DFT results

According to Boltzmann equation in r2SCAN, BiAlTeO6 in P-31c (temperature: 300) has a r2SCAN direction-averaged lattice thermal conductivity κL at room temperature of 6.54 W/m·K, a lowest directional κL at room temperature (r2SCAN, phonon BTE) of 5.13 W/m·K, a max-to-min anisotropy ratio of the phonon thermal conductivity at room temperature from r²SCAN BTE calculations of 1.41, a r2SCAN BTE mode-averaged phonon linewidth normalized by frequency at room temperature of 1.17 % and a r2SCAN BTE coherent share of κ_lat at room temperature of 5.77 %.
At the r2SCAN+D3(BJ)-ATM level, Ba2CdTeO6 in R-3 (+3.6% biaxial strain in the (0001) plane) shows a calculated minimum direct band gap of 1.786 eV. Measurements on unstrained Ba2CdTeO6 (I4/m) find a band gap of 3.3 eV (powder, diffuse reflectance).
At the r2SCAN+D3(BJ)-ATM level, tetragonal Cl1 O3 Sc1 Sr2 in No. 129 (-3% strain applied along the [110] axis) shows an average electronic part of the relative permittivity of 3.581 and a directionally averaged long-wavelength refractive index of 1.892.
According to r2SCAN+rVV10, tetragonal Co1 O2 Rb5 Se1 in No. 123 has an E above hull of 0.0 meV/atom, an atomization energy per atom of 3.18 eV atom⁻¹ and a theoretical density of 3.60 g/cm^3.
According to r2SCAN meta-GGA, orthorhombic Ag1 Al1 S1 Se1 in No. 24 has an effective e33 along the optimum direction of 0.32 C/m2, an absolute value of the hydrostatic piezoelectric charge coefficient of 0.0 pC/N, a max. thickness-mode k² of 1.4 % and a largest thin-film piezoelectric coefficient e31,f of 0.45 C/m2.
At the r2SCAN meta-GGA level, orthorhombic Te1 Ti2 in No. 63 shows a volume-normalised absorption cross-section of a small spherical particle in water over 400–700 nm of 15 μm²/μm³ and a volume-normalised absorption cross-section of a small spherical particle in water over 700–1350 nm of 4.9 μm²/μm³.
At the r2SCAN+rVV10 with HSE06 band edges level, a film of Zn(0001) on Y₂Si₂O₇(110) shows a Schottky barrier Φn of 2.32 eV.
According to HSE06 hybrid DFT, carbon incorporated on the oxygen site (C_O) in Ta₂₈.₅₇O₇₁.₄₃ glass (at.%) (remark: this method missed its lab check; a learned potential made the glass; only 3 of 6 sites gave a value) has a 1σ site-to-site variation in the vertical trap level above EV, charge state change +2 to +1 of 0.12 eV.
At the DFT (PBEsol) level, trigonal C2 Cr3 N4 Ta3 in No. 156 shows a magnetization M of 0.44 μB/atom.
According to r2SCAN meta-GGA, the XPS K 2p signal of monoclinic Be1 F6 Ho1 K1 in No. 11 (reference: potassium, in space group 229) has a binding energy relative to the valence band maximum of 289.65 eV, a core-level binding energy shift of -4.95 eV, a ΔBE (initial-state contribution) of -7.15 eV and a relaxation contribution to the binding energy shift of 2.19 eV.
According to r2SCAN meta-GGA, Sr2LaMg2In2 in R-3m has a formation energy per atom of -0.39 eV atom⁻¹.
According to r2SCAN+rVV10, monoclinic Ag2 O6 Sb1 Ta1 in No. 12 has a formation energy per atom of -1.72 eV atom⁻¹.
At the r2SCAN meta-GGA level, the (100) surface of cubic B1 Rh3 Zr1 in No. 221 shows a work function φ of 3.66 eV.
According to r2SCAN meta-GGA, orthorhombic Au1 Nb6 V1 in No. 65 has a G of 48.0 GPa, a modulus of elasticity in tension of 132 GPa, a Poisson's coefficient ν of 0.38, a theoretical density of 9.67 g/cm^3, a K of 177 GPa and an AU of 0.39.
According to r2SCAN and PBEsol+U, hauerite (MnS2) in Pa-3 has an optical dielectric constant of 8.11, a lattice contribution to the permittivity ε_latt of 5.48, a refr. index of 2.85, a birefringence of 0.000, a sub-gap reflectivity R of 0.231 and an electronic part of the polarisability (αel) of 9.33 Å³ per formula unit. Experiment gives it an electronic permittivity of 6.139 (hauerite, pyrite type, infrared spectrum) and a refractive index of 2.69 (hauerite, at 671 nm).
At the r2SCAN meta-GGA level, orthorhombic Ag1 Mg1 Sr1 in No. 62 shows a formation energy per atom of -0.23 eV atom⁻¹.